{"formula": "B19 TiAu martensite", "case": "at 2.5 GPa", "xc": "EAM (force field)", "volume [Å³/atom]": 17.6, "expt.": "TiAu (Pm-3m) at ambient pressure: volume 17.23 Å³/atom (diffraction)"}
{"formula": "La2Ag2SbP", "sg": "P-6m2", "xc": "DFT-PBEsol", "volume [Å³/atom]": 23.8}